DFT results

With r²SCAN+rVV10, we obtain for C₉H₁₃N₅O₆ [No. 2] a Bader volume averaged over C sites of 8.0 Å^3, a Bader volume averaged over H sites of 4.1 Å^3, a Bader volume averaged over O sites of 16.3 Å^3 and a Bader volume averaged over N sites of 11.6 Å^3.
Calculations on In₂MgPd₄Sc [No. 166] with DFT (r2SCAN) yield a width of the energy range where the principal components of Re ε differ in sign of 0.00 eV and a mean imaginary part of the interband dielectric function from 800 to 2500 nm of 30.
With DFT (r2SCAN), we obtain for Mg2NiPdGa4 [Amm2] an absorptive part of the interband relative permittivity at 3 eV of 18 and an absorptive part of the interband relative permittivity at 5 eV of 6.1.
With DFT (r2SCAN), we obtain for Nb₂Ru₃Zr [No. 123] a ħω_p of 4.77 eV, a vF,rms of 3.97 ×10⁵ m/s, a ρ0λ product of 9.67 ×10⁻¹⁶ Ω m², a minimum unscreened plasma frequency of 4.29 eV, a maximum plasma frequency of 4.99 eV and a ρ0λ along the best axis of 8.74 ×10⁻¹⁶ Ω m².
Calculations on BiRb₃S₆Tm₂ [No. 12] with r²SCAN+rVV10 (remark: 4f levels left out) yield an energy above the hull (EAH) of 0.0 meV atom⁻¹ and a density of 5.14 g/cm³.
With r²SCAN shifted to the HSE06 gap, we obtain for Ag₂F₆Zr [No. 14] a long-wavelength index of refraction of 1.54, a high-frequency dielectric constant of 2.37, a n(589 nm) of 1.55, a birefringence Δn at long wavelengths of 0.015, a refractive-index anisotropy at 589 nm of 0.015 and an Abbe's number of 59.
With DFT (r2SCAN), we obtain for F₁₀Ra₄Rb [No. 139] an electron occupation of the 4p subshell per rubidium atom of 6.0, a normalized first moment of the occupied Rb 4p projected density of states about EF of -6.26 eV, an electron occupation of the 2p subshell per fluorine atom of 5.8 and a normalized first moment of the occupied F 2p projected density of states about EF of -0.78 eV.
With DFT (r2SCAN), we obtain for VMn2Fe [F-43m] a Mn–Mn nearest-neighbor distance of 2.61 Å, a first-neighbor distance r(V–Fe) of 2.61 Å and a first-neighbor distance r(V–Mn) of 2.61 Å.
Calculations on Br₅Sn₂Tl [No. 33] with r²SCAN+rVV10 yield a formation energy from the elements of -0.87 eV per atom.
With r²SCAN+U+rVV10, we obtain for Mn3CrO8 [R-3m] an electron occupation of the 3d subshell per manganese atom of 4.8, a barycentre of the filled part of the Mn 3d band referenced to the valence band edge Ev of -4.18 eV, an electron occupation of the 3d subshell per chromium atom of 3.9, a barycentre of the filled part of the Cr 3d band referenced to the valence band edge Ev of -3.09 eV, an electron occupation of the 2p subshell per oxygen atom of 4.8 and a barycentre of the filled part of the O 2p band referenced to the valence band edge Ev of -3.20 eV.
With DFT (r2SCAN), we obtain for La₃Ni₂Si₂ [No. 71] an electron occupation of the 3p subshell per silicon atom of 3.1 and a normalized first moment of the occupied Si 3p projected density of states about EF of -2.16 eV.
Calculations on monoclinic Cl₃Cr (on the r2SCAN+U+rVV10 structure) with LAK yield a calculated bandgap of 2.72 eV. Measurements on it find an optical gap of 3.1 eV (monoclinic layered, optical transmission).